First-principles data

| Compound | Space group | System | Functional | Remark | Result | observed |
|---|---|---|---|---|---|---|
| monoclinic SrCrN3 | P2_1/m, monoclinic | - | HSE | - | calculated single-spin-channel band gap 1.58 eV | - |
| BaSr2O3 | Immm | Sr vacancy, in the growth that favours it most | r2SCAN with HSE06 band edges | further charges may be stable | formation energy (charge -1, Fermi level at VBM) 3.38 eV; formation energy (charge -2, Fermi level at VBM) 4.26 eV | - |
| RhCu2In | I-4m2 | neutral In-on-Rh antisite, 32-atom cell | vdW-DF3-opt1 | - | electronic density of states near the Fermi level (within about 0.4 eV) 0.383 states/eV per atom | - |
| orthorhombic Y6GaAl2 | Immm, orthorhombic | - | r²SCAN | - | per-atom electron population of the occupied Y(4d) states 2.0; occupied Y 4d band center relative to the Fermi level -1.21 eV; per-atom electron population of the occupied Ga(4s) states 1.2; occupied Ga 4s band center relative to the Fermi level -6.09 eV; per-atom electron population of the occupied Ga(4p) states 2.6; occupied Ga 4p band center relative to the Fermi level -1.63 eV | - |
| aluminate sodalite Ca4Al6O12Te | - | - | r2SCAN with spin–orbit coupling | - | band gap E_g including spin-orbit coupling (r2SCAN) 3.48 eV | - |
| SrLaPt2 | P21/m | - | r²SCAN | - | σ_abs/V for a small spherical nanoparticle in water at λ = 400–700 nm 12 μm²/μm³; σ_abs/V for a small spherical nanoparticle in water at λ = 700–1350 nm 8.2 μm²/μm³ | - |
| Zn2ScAs2 | P-3m1 | - | SG4 | - | electronic density of states near the Fermi level (within about 0.4 eV) 0.423 states/eV per atom | - |
| HZO (HfZrO4) | Pc, monoclinic | (W_Hf + H_i) complex, an ordered alloy | r²SCAN | some electrons of W_Hf–H_i(-5) may be the host's own; W_Hf–H_i(-5) may not be converged; the host may rearrange around W_Hf–H_i(-5) | metastable (4-/5-) CTL above the VBM 4.24 eV | - |
| hexagonal tungsten telluride (WTe2) | P-6m2, hexagonal | - | r2SCAN+rVV10 | - | electron eff. mass (ab plane) 0.44 m0; electron m* (∥ c) 0.99 m0 | - |
| orthorhombic magnesium chromate (MgCrO4) | Cmcm, orthorhombic | - | r²SCAN | - | electron Fröhlich coupling constant 3.90; binding energy of the electron polaron 284 meV; polaron mass for electrons 8.4 m0; hole Fröhlich coupling constant 3.38; E_b (hole polaron) 242 meV; polaronic hole mass 5.4 m0 | - |
| monoclinic Cu3TiO4 | P2_1/c, monoclinic | - | r2SCAN+U | - | elastic stiffness constant C11 186 GPa; elastic stiffness constant C12 102 GPa; elastic stiffness constant C13 94.4 GPa; elastic stiffness constant C22 434 GPa; elastic stiffness constant C23 141 GPa; elastic stiffness constant C33 169 GPa | - |
| cubic Sr2MgPtO6 | Fm-3m, cubic | - | HSE | - | calculated smallest direct gap 0.91 eV | - |
| orthorhombic Ag7Cu | Cmmm, orthorhombic | - | PET-MAD-S 1.6 (machine-learned potential) | - | atomic volume 17 Å³/atom | - |
| monoclinic Zr4VSe8 | C2/m, monoclinic | - | r²SCAN | - | NN V–Se separation 2.62 Å; NN Zr–Se separation 2.67 Å | - |
| tetragonal C2AS (Ca2Al2SiO7) | P-42_1m, tetragonal | - | r²SCAN | - | energy above the convex hull 23 meV atom⁻¹; atomization energy per atom 6.29 eV/atom; mass density 3.07 g/cm^3 | density 3.038 g/cm³ (gehlenite, 298 K, specific gravity) |
| monoclinic Sr2ThZrN4 | P2/m, monoclinic | - | r2SCAN shifted to the HSE06 gap | - | calculated onset–gap separation (E_onset − E_gap) 0.07 eV; E_onset (direct absorption, α = 10/μm) 2.06 eV; linear absorption coefficient (direct transitions, 589 nm) 10 per μm; ideal solar cell efficiency η (thickness L = 0.5 μm, direct absorption) 28.4 % | - |
| tetragonal CaPdPtGe2 | P4/nmm, tetragonal | - | r²SCAN | - | 450 nm reflectance 48 %; 550 nm reflectance 65 %; 633 nm reflectance 70 %; 650 nm reflectance 71 % | - |
| NaLaCoWO6 | P21 | - | r2SCAN+U | - | elastic stiffness constant C11 227 GPa; elastic stiffness constant C12 95.2 GPa; elastic stiffness constant C13 108 GPa; elastic stiffness constant C22 218 GPa; elastic stiffness constant C23 98.6 GPa; elastic stiffness constant C33 208 GPa | - |
| orthorhombic YIrSn | Pnma, orthorhombic | - | r²SCAN | - | color coordinate L* 71; a* coordinate in CIELAB color space -2; b* value -3; C*_ab 4 | - |
| tetragonal AgCuOTe | P4/nmm, tetragonal | - | r²SCAN | - | magnitude of the spin contribution to the copper magnetic moment in the presence of SOC 0.53 μ_B | - |
| hexagonal Mg4Pt2InGa | P-6m2, hexagonal | - | r²SCAN | - | unscreened plasma frequency 5.41 eV; root mean square (RMS) electron velocity on the Fermi surface 8.40 ×10⁵ m/s; interconnect figure of merit ρλ 15.0 ×10⁻¹⁶ Ω m²; minimum plasma energy ħω_p 3.57 eV; maximum plasma energy ħω_p 6.12 eV; ρλ product along the best axis 12.4 ×10⁻¹⁶ Ω m² | - |
| Ag2GeSe2S | Cmc21 | - | r2SCAN+rVV10 and r2SCAN | - | Raman shift of the strongest line 249 cm⁻¹; percentage of the total Raman spectral area in the strongest line 55; differential Raman cross section per unit volume of the strongest line 22000 ×10⁻⁹ per cm per sr; total Raman efficiency S_tot 39000 ×10⁻⁹ per cm per sr; isotropic average of the electronic dielectric tensor 8.58 | - |
| rhombohedral Sc4AgAu3 | R-3m, rhombohedral | - | r²SCAN | - | density of states at the Fermi energy including spin-orbit interaction 0.61 per eV per atom | - |
| monoclinic CaGa2GeO6 | C2/c, monoclinic | - | r²SCAN | - | m_e* (DOS) 0.38 m0; effective conduction band density of states (300 K) 5.9e+18 cm⁻³; energy separation between the two lowest conduction bands 2.48 eV; hole effective mass m_h* 10 m0; density-of-states mass m_d* for holes 11 m0; valence band effective density of states N_v at 300 K 8.5e+20 cm⁻³ | - |
| tetragonal AgBSe2 | I-42d, tetragonal | - | MS-PBEl | - | conduction-band effective mass 0.16 m0 | - |
| Cr2RhC | R-3m | - | r²SCAN | - | NN Cr–C separation 1.99 Å; NN Cr–Rh separation 2.67 Å | - |
| orthorhombic Fe5Co | Cmmm, orthorhombic | (110) facet, terminated by a half-occupied layer of Fe, with Fe, Fe and Co beneath | r²SCAN | - | average surface stress (f_xx + f_yy)/2 (positive in tension) 2.4 N/m | - |
| cubic sodium hexafluoroantimonate(V) (NaSbF6) | Fm-3m, cubic | - | r²SCAN | - | atomic volume 18 Å³/atom | volume 17.13 Å³/atom (diffraction) |
| rhombohedral sodium azide | - | - | r²SCAN | - | atomic volume 14 Å³/atom | - |
| orthorhombic Ce5ON4 | Immm, orthorhombic | - | r²SCAN | - | ρλ figure of merit along the worst transport axis 22.6 ×10⁻¹⁶ Ω m² | - |
| cubic MnAuSn | F-43m, cubic | - | r²SCAN | - | magnetic moment 1.4 μB per atom | saturation moment per atom 1.267 μB (saturation magnetisation) |
| orthorhombic Ag3TaS4 | Pmn2_1, orthorhombic | - | r²SCAN | - | rms displacement of Ag along the a axis at 298 K 0.240 Å; √⟨u_b²⟩ of Ag at 298 K 0.226 Å; root-mean-square displacement of silver along the c axis at 298 K 0.194 Å; rms displacement of Ta along the a axis at 298 K 0.125 Å; √⟨u_b²⟩ of Ta at 298 K 0.121 Å; root-mean-square displacement of tantalum along the c axis at 298 K 0.121 Å | - |